DFT-PBEsol predicts that CsCl-type InPd has a direction-averaged CLTE at 300 K of 17.33 ppm/°C, a mean Gruneisen parameter ⟨γ⟩ (300 K) of 2.971, a constant-pressure heat capacity (Cp) at 300 K of 51.42 J/(mol K) and an entropy at 298.15 K of 89.20 J/(mol K).
PET-OMAD-S (machine-learned potential) predicts that B₃GaP₄ (P4̄3m, #215) has a direction-averaged CLTE at 300 K of 3.809 ppm/°C, a mean Gruneisen parameter ⟨γ⟩ (300 K) of 0.726, a constant-pressure heat capacity (Cp) at 300 K of 139.44 J/(mol K) and an entropy at 298.15 K of 117.12 J/(mol K).
PET-OMAD-S (machine-learned potential) gives CsK2La3S6 (C2/m) a direction-averaged CLTE at 300 K of 24.88 ppm/°C, a mean Gruneisen parameter ⟨γ⟩ (300 K) of 2.081, a constant-pressure heat capacity (Cp) at 300 K of 301.7 J/(mol K) and an entropy at 298.15 K of 470.8 J/(mol K).
a learned potential, harmonic, on a structure that the potential relaxed and DFT didn't predicts that PbLa2Se4 (I-42d) has an upper-to-lower edge frequency ratio of the lowest phonon band gap (machine-learning potential, 1 if no gap) of 1, a ZPE (MLIP) of 20.8 meV atom⁻¹ and a harmonic lattice entropy at 298 K from ML force field phonons of 301.7 J/(mol K).
PBEsol, harmonic gives AuErPb (F4̄3m, #216) a phonon entropy at 298 K calculated with the PBEsol functional of 138.0 J/(mol K), a PBEsol-calculated frequency of the lowest-lying cell-doubling phonon (negative for an unstable mode) of 50 cm-1, an ω_max(Γ) (PBEsol, no NAC) of 126 cm-1, a ⟨ωph⟩ from PBEsol of 96 cm-1, an E_ZPE from PBEsol phonons of 17.9 meV atom⁻¹ and a PBEsol first phonon gap edge ratio (upper/lower, 1 if gapless) of 1.
PET-OMAD-S (machine-learned potential) gives TiN (titanium nitride) a direction-averaged CLTE at 300 K of 5.671 ppm/°C, a mean Gruneisen parameter ⟨γ⟩ (300 K) of 1.474, a constant-pressure heat capacity (Cp) at 300 K of 36.76 J/(mol K) and an entropy at 298.15 K of 30.28 J/(mol K). Measurements on it find a linear thermal expansion coefficient of 9.3 10⁻⁶/K (293 to 1273 K), a heat capacity of 37.2 J/(mol K) (300 K) and a standard entropy of 30.263 J/(mol K) (298 K).
DFT-PBEsol predicts that Ag (silver) (at 3 GPa) has a direction-averaged CLTE at 300 K of 14.23 ppm/°C, a mean Gruneisen parameter ⟨γ⟩ (300 K) of 2.368, a constant-pressure heat capacity (Cp) at 300 K of 25.06 J/(mol K) and an entropy at 298.15 K of 39.82 J/(mol K). As measured, Ag (Fm-3m) at ambient pressure has a linear thermal expansion coefficient of 19 10⁻⁶/K (at STP) and a Grüneisen parameter of 2.4 (300 K, nominal value). As measured, Ag (cubic, Fm-3m) at ambient pressure has a standard entropy of 43 J/(mol K) (298 K). As measured, Ag (fcc, Fm-3m) at ambient pressure has a heat capacity of 25.3 J/(mol K) (293 K).
DFT-PBEsol gives In2GaP3 (I-4m2) a lowest zone-centre optic mode frequency (negative when imaginary) of 61.57 cm-1, a direction-averaged CLTE at 300 K of 4.740 ppm/°C, a mean Gruneisen parameter ⟨γ⟩ (300 K) of 0.642, a constant-pressure heat capacity (Cp) at 300 K of 134.76 J/(mol K) and an entropy at 298.15 K of 182.70 J/(mol K).
PET-OMAD-S (machine-learned potential) gives fcc Ca (Fm-3m) a direction-averaged CLTE at 300 K of 21.02 ppm/°C, a mean Gruneisen parameter ⟨γ⟩ (300 K) of 1.120, a constant-pressure heat capacity (Cp) at 300 K of 24.82 J/(mol K) and an entropy at 298.15 K of 41.71 J/(mol K). In the lab, it shows a linear thermal expansion coefficient of 22.3 10⁻⁶/K (α, 293 to 573 K), a Grüneisen parameter of 1.14 (fcc), a heat capacity of 25.31 J/(mol K) (α, 298.15 K) and a standard entropy of 41.6 J/(mol K) (fcc, 298 K).
PET-OMat, harmonic, at constant volume, on a structure that the potential relaxed and DFT didn't predicts that H₄TaV (P4/mmm, #123) (element: H) has a constant-volume heat capacity CV at 298 K (MLIP, harmonic approximation) of 56.4 J/(mol K).
PBEsol, quasi-harmonic to first order, at constant pressure, with the electrons' part, if any predicts that B₆Co₁₂Gd (R3̄m, #166) has a heat capacity at constant pressure at 300 K by PBEsol of 393 J/(mol K).
PBEsol, quasi-harmonic to first order, at constant pressure, with the electrons' part, if any predicts that Pb₂Pd₃S₂ (I2₁3, #199) has a heat capacity at constant pressure at 300 K by PBEsol of 170.1 J/(mol K).
PET-OMat, quasi-harmonic to first order, at constant pressure, on a structure that the potential relaxed and DFT didn't predicts that Cd₄CoI₁₀ (I4̄, #82) has a heat capacity at constant pressure at 300 K by a learned potential of 370 J/(mol K).
a learned potential, quasi-harmonic to first order, at constant pressure, on a structure that the potential relaxed and DFT didn't gives CuGaZn₂ (Pnma, #62) a heat capacity at constant pressure at 300 K by a learned potential of 102.0 J/(mol K).
PBEsol with the coupling to phonons predicts that titanium silicon carbide MAX phase has a Sommerfeld coefficient of 6.48 mJ/(mol K²). As measured, it has a Sommerfeld coefficient of 5.208 mJ/(mol K²).
r²SCAN+rVV10, harmonic, at constant volume gives TcRhSb2 (Pmn21) (element: Sb) a r2SCAN harmonic phonon heat capacity at 298 K of 94.4 J/(mol K).